With r2SCAN meta-GGA, we obtain for Ti₄PaS₈ (space group R3̄m, No. 166) a net magnetic moment of 0.08 μB per atom. With r2SCAN meta-GGA, we obtain for the Pt₇Ca₁₀Si₃ (0001) surface (space group P6₃/mcm, No. 193) (3 Pt termination above 3 Ca) a work function of 3.20 eV. With r2SCAN meta-GGA, we obtain for Ti₃NbC₂N₂ (space group I4/mmm, No. 139) (constrained to the HfTi₃C₂N₂ lattice) a resistivity from phonons at 300 K (in the basal plane) of 27.41 μΩ cm, a resistivity from phonons at 300 K (along c) of 41.15 μΩ cm, an electron-phonon coupling constant λ of 0.808 and an electrons' mean free path at 300 K of 3.317 nm. With r2SCAN meta-GGA, we obtain for the Au₂Rh₂Sc₃ (112) surface (space group I4/mmm, No. 139) a surface energy of 1.43 J/m². Calculations on Rb3K3CdBr8 (space group R-3m) with r²SCAN+rVV10 yield a hole mass (in the ab plane) of 11 m_e and a hole mass (along c) of 20 m_e. Calculations on VZrSi₂O₇ (space group C2, No. 5) (spins antiparallel between neighbouring (010) planes) with GGA-PBEsol yield a volume of 11.6 Å³ per atom. Calculations on NiFeTe (space group P-3m1) with r²SCAN+rVV10 yield a formation energy of -0.13 eV per atom. With r²SCAN shifted to the HSE06 gap, we obtain for BiLaBa₂O₆ (space group Fm3̄m, No. 225) an onset of direct absorption at 10 per μm of 4.67 eV, a direct absorption at 589 nm of 0.00 per μm and an efficiency of an ideal solar cell 0.5 μm thick by direct absorption of 0.0 %. Calculations on Ce₂S₅ (space group P4₂/nmc, No. 137) with HSE06 hybrid DFT yield a calculated band gap of 0.00 eV. With r2SCAN meta-GGA, we obtain for Nb₂ZrZnO₈ (space group P2, No. 3) a strongest Raman line of 832 cm-1, a strongest Raman line percent of area of 14, a strongest Raman line efficiency of 240 ×10⁻⁹ per cm per sr, a total Raman efficiency of 1700 ×10⁻⁹ per cm per sr and a mean electronic permittivity of 5.13. With r2SCAN meta-GGA, we obtain for SnNb₄C₂As (space group P6̄m2, No. 187) an absorption of a small sphere in water (400 to 700 nm) of 14 μm²/μm³ and an absorption of a small sphere in water (700 to 1350 nm) of 5.5 μm²/μm³. With r2SCAN meta-GGA, we obtain for a (100) slab of yttrium diselenide (YSe₂) (space group P2₁/c, No. 14) (a half-occupied layer of Se termination above Y) an outer atoms move out from slab middle (Se) of -0.13 Å. With r²SCAN+rVV10, we obtain for the Sn₃InTe₄ (110) surface (space group P4/mmm, No. 123) a work function of 4.30 eV. With r2SCAN meta-GGA, we obtain for Sc3NiGa3Sn2 (space group P-62m) a field gradient Vzz (Sc) of 0.23 ×10²¹ V/m², a field gradient's asymmetry (Sc) of 0.63, a quadrupole coupling size (Sc) of 1.23 MHz, a highest NQR line (Sc) of 0.253 MHz, a field gradient Vzz (Ni) of -0.60 ×10²¹ V/m² and a field gradient's asymmetry (Ni) of 0.00. With HSE06 hybrid DFT, we obtain for hydrogen at an interstitial site adjacent to a strontium-for-zirconium substitution in monoclinic zirconium(IV) oxide (remark: the host may rearrange around Sr_Zr(0)) a binding energy (positive if they attract) (between neutral defects) of 4.04 eV. With r²SCAN+U, we obtain for PaNbMoO6 (space group P-31c) a largest spin moment within a sphere of 1.83 μB. Calculations on NiFe₅Ta₆ (space group Immm, No. 71) with r2SCAN meta-GGA yield a mean Bader basin volume (Ta) of 14.7 Å³, a mean Bader basin volume (Fe) of 14.0 Å³ and a mean Bader basin volume (Ni) of 14.1 Å³. Calculations on a vacancy on the barium sublattice in Ba₆Te₃SeS₂ (space group C2/m, No. 12) (8j, frac. coords. 0.25 0.33 0.73) with r²SCAN+rVV10 with HSE06 band edges yield a zero phonon line (electron capture at charge -1) of 1.47 eV, a relaxation energy (electron capture at charge -1) of 0.40 eV, a mean phonon energy (electron capture at charge -1) of 14 meV, a lower bound on the Huang Rhys factor (electron capture at charge -1) of 27.7, a classical barrier to nonradiative capture (electron capture at charge -1) of 0.73 eV and an emission peak if radiative (electron capture at charge -1) of 1.08 eV. Calculations on MgNaAs (space group P4/nmm, No. 129) with GW (G0W0@r²SCAN) yield a calculated band gap of 2.30 eV. Calculations on URbCs₂S₄ (space group P2/m, No. 10) with r²SCAN+rVV10 yield a calculated band gap of 1.14 eV. With r²SCAN shifted to the HSE06 gap, we obtain for cerium oxyselenide (Ce₂O₂Se) (space group P3̄m1, No. 164) a calculated onset above band gap of 0.09 eV, an onset of direct absorption at 10 per μm of 2.73 eV, a direct absorption at 589 nm of 0.00 per μm and an efficiency of an ideal solar cell 0.5 μm thick by direct absorption of 8.3 %. With r2SCAN meta-GGA, we obtain for K2Na3B3 (space group I4/mmm) a formation energy of 0.03 eV per atom. With HISS, we obtain for a hafnium-for-niobium substitution in MAX-phase niobium gallium carbide (1 of 16 replaced) a density of states within about 0.4 eV of the Fermi level of 0.303 states/eV per atom. Calculations on Ga₃InO₆ (space group Cm, No. 8) with r2SCAN meta-GGA yield a bulk modulus of 100 GPa. Calculations on hexaindium heptasulfide (In₆S₇) (space group P2₁/m, No. 11) with optB86b-vdW yield a volume of 23.1 Å³ per atom. When In6S7 (P21/m) is measured, the volume is 22.86 Å³/atom (diffraction). With r²SCAN+rVV10, we obtain for Pm-3m YPt3(100) on Fm-3m Cu(100), fit 4 a work of separation of 3.69 J/m² and a shortest distance across of 2.41 Å. With r2SCAN meta-GGA, we obtain for BiGa₃B₄O₁₂ (space group R32, No. 155) a formation energy of -2.25 eV per atom. With r²SCAN+rVV10, we obtain for Y4Rh3PtSbTe3 (space group R3m) a shear modulus of 50 GPa and a Young's modulus of 130 GPa. With r2SCAN meta-GGA, we obtain for GaAu₂Mg₄ (space group R3̄m, No. 166) a states at the Fermi level per eV per atom of its element (Au 5d) of 0.044, a states at the Fermi level per eV per atom of its element (Ga 4s) of 0.12 and a states at the Fermi level per eV per atom of its element (Ga 4p) of 0.49. Calculations on PtRh₃Y₃LaSbTe₃ (space group Amm2, No. 38) with r2SCAN meta-GGA yield a density of 8.18 g/cm³, an energy above competing phases of 42 meV/atom and a cohesive energy of 5.23 eV/atom. With r2SCAN meta-GGA, we obtain for GaLa₂Ge (space group Amm2, No. 38) an elastic constant (C44) of 32.9 GPa, an elastic constant (C55) of 31.8 GPa and an elastic constant (C66) of 63.8 GPa. Calculations on the GaLiRb₂F₆ (112̄0) surface (space group R3̄m, No. 166) (2 F termination above Rb₂LiGaF₂, from the bulk band edges) with HSE06 hybrid DFT yield a surface ionization energy of 10.00 eV.